First-principles data

formula & symmetry & experiment & method & result \\
\hline
SrCo2Al5 & Immm & - & r2SCAN & elastic modulus c11 121 GPa; elastic modulus c12 39.6 GPa; elastic modulus c13 10.6 GPa; elastic modulus c22 162 GPa; elastic modulus c23 50.6 GPa; elastic modulus c33 108 GPa \\
Cs2Ti6O13 & C2/m & - & r2SCAN shifted to the HSE06 gap & refractive index n along [010] at λ = 589 nm 2.17; refractive index at 589 nm normal to the bc plane 2.17; real part of the refractive index for E ∥ c at 589 nm 2.26 \\
SrPd4Ga8 & I4/mmm & - & r2SCAN & cell volume per atom 16.7 Å³ per atom \\
Ce2SnO2 & I4/mmm & - & r2SCAN & unscreened intraband plasma energy 2.46 eV; unscreened plasma energy (minimum over polarisation directions) 0.53 eV; lowest volume plasmon energy Ep 2.71 eV; width Δ(ħω) of the transparency band above the plasmon 0.00 eV; solar absorptance at zero transmittance 53 %; light transmittance τv of a 10 nm layer 52 % \\
HfGeTe4 & Cmc21 & - & r2SCAN+D4 & net spin moment 0.00 Bohr magnetons per atom \\
Ir3Ga2Al & P4/mmm & - & PET-OMat-S (machine-learned potential) & lowest zone-centre optic mode frequency (negative when imaginary) 66.71 cm^-1 \\
Sr3Pt3Al & Cmcm & - & r2SCAN & interband ε2 at 3 eV 7.0; interband ε2 at 5 eV 5.0 \\
half-Heusler LiZnAs & F-43m & band gap 1.51 eV (300 K, optical absorption edge) & HSE06 & calculated VBM–CBM gap 1.51 eV \\
PtSnO4 & I41md & - & r2SCAN & electron band mass 0.52 mₑ \\
kawazulite (Bi2SeTe2) & - & - & r2SCAN+rVV10 & GH 18.97 GPa; polycrystalline Young's modulus (Hill) 47.22 GPa; elastic stiffness constant C11 76.29 GPa; elastic stiffness constant C12 19.88 GPa; elastic stiffness constant C13 18.47 GPa \\
Sr5CaO6 & C2/m & - & r2SCAN & formation energy from the elements -3.01 eV atom⁻¹ \\
Fddd TiGe2(111) on Pbcn W2C(111) & - & - & r2SCAN+rVV10 & work per unit area to separate the interface into two free surfaces 3.43 J/m^2; minimum interfacial distance 2.55 angstrom; work function of the film minus that of the substrate 0.07 eV \\
oP10-CrB4 & - & - & r2SCAN & formation energy from the elements -0.26 eV atom⁻¹ \\
VP3O9 & Cc & - & r2SCAN+U & bulk-to-shear modulus ratio 1.28; longitudinal wave velocity 6.36 km s⁻¹; S-wave velocity VS 3.94 km s⁻¹; mean sound velocity vm 4.34 km s⁻¹; Debye temperature θD 558 K; κ_min 1.5 W m-1 K-1 \\
La(CN2)Cl & P21/m & - & r2SCAN + SOC & electronic band gap at the r2SCAN+SOC level 3.69 eV \\
V9Ir & C2/m & - & PET-OMat-S (machine-learned potential) & cell volume per atom 13.4 Å³ per atom \\